Simulation summary

Ta (space group Im-3m), -1.2% uniaxial strain along [111]
functional: MS-PBEl
N(E) within ~0.2 eV of E_F: 1.319 states/eV per atom
mean Fermi velocity ⟨v_F⟩: 6.145 10⁵ m/s
orientationally averaged unscreened plasma frequency: 9.171 eV
intraband plasma frequency ω_p (E ∥ ab): 9.170 eV
c-axis unscreened plasma energy: 9.173 eV
directionally averaged resistivity–mean free path product: 4.120 10⁻¹⁶ Ω m²
lab value: unstrained Ta (Im-3m): plasma energy = 7.2 eV (295 K, Drude fit), plasma energy = 6.2 eV

Sc4GeTe3 (space group Pm-3m), +2% biaxial strain in the (001) plane
functional: LDA
N(E) within ~0.2 eV of E_F: 0.451 states/eV per atom
E(ε) − E(0): 10.71 meV per atom
mean in-plane stress σ_∥ (positive = tensile): 3.742 GPa

HfTaIr4Zn2 (space group P4/mmm)
functional: HSE
N(E) within ~0.2 eV of E_F: 0.215 states/eV per atom

Ti3Mo3Ge2Si (space group P-62m)
functional: MS-PBEl
N(E) within ~0.2 eV of E_F: 0.802 states/eV per atom

Al5N2P2Sb (space group R3m), +1.5% uniaxial strain along [11-20]
functional: GGA-PBEsol
remark: doubtful
N(E) within ~0.2 eV of E_F: 0.198 states/eV per atom

MoRh2 (space group Cmcm)
functional: GGA-PBEsol
N(E) within ~0.2 eV of E_F: 0.728 states/eV per atom
isotropic shear modulus μ (Hill approximation): 156.4 GPa
Hill-averaged Young's modulus: 400.2 GPa
ν_VRH: 0.279
v_L (polycrystal): 6.531 km s⁻¹
transverse wave speed c_T in a polycrystalline solid: 3.615 km s⁻¹

La2PtSe (space group R-3m)
functional: r²SCAN+SOC
N(E) within ~0.2 eV of E_F: 0.500 states/eV per atom

orthorhombic platinum silicide, -2% uniaxial strain along [001]
functional: r²SCAN+SOC
N(E) within ~0.2 eV of E_F: 0.222 states/eV per atom
E(ε) − E(0): 4.098 meV per atom
applied uniaxial stress (σ > 0 for tension): -4.395 GPa

Zr4CoPd (space group P4/mmm)
functional: HSE
N(E) within ~0.2 eV of E_F: 0.556 states/eV per atom
near-E_F spin polarization: -3.53 %
maximum spin magnetic moment on a single atom: 1.798 Bohr magnetons

ZrGe2 (space group Fddd)
functional: HSE
N(E) within ~0.2 eV of E_F: 0.290 states/eV per atom

ZrNbSi2Bi2 (space group P4mm), +2.4% uniaxial strain along [001]
functional: vdW-DF-cx
N(E) within ~0.2 eV of E_F: 0.309 states/eV per atom

Zn2Si (space group Fm-3m), -1% biaxial strain in the (001) plane
functional: GGA-PBEsol
N(E) within ~0.2 eV of E_F: 0.216 states/eV per atom
mean Fermi velocity ⟨v_F⟩: 10.01 10⁵ m/s
E(ε) − E(0): 1.444 meV per atom
mean in-plane stress σ_∥ (positive = tensile): -1.020 GPa

CoPt2Zn (space group P4mm)
functional: r²SCAN
N(E) within ~0.2 eV of E_F: 0.404 states/eV per atom
mean Fermi velocity ⟨v_F⟩: 6.490 10⁵ m/s
near-E_F spin polarization: -14.34 %
maximum spin magnetic moment on a single atom: 1.966 Bohr magnetons

RuPt3 (space group P4/mmm), (110) surface, 7.7 Å film
functional: r²SCAN
remark: doubtful
N(E) within ~0.2 eV of E_F: 1.360 states/eV per atom

NbIr2Al5 (space group I4/mmm)
functional: SCAN+rVV10
N(E) within ~0.2 eV of E_F: 0.085 states/eV per atom

Ir2AgZn3 (space group Cmmm)
functional: SOGGA
N(E) within ~0.2 eV of E_F: 0.200 states/eV per atom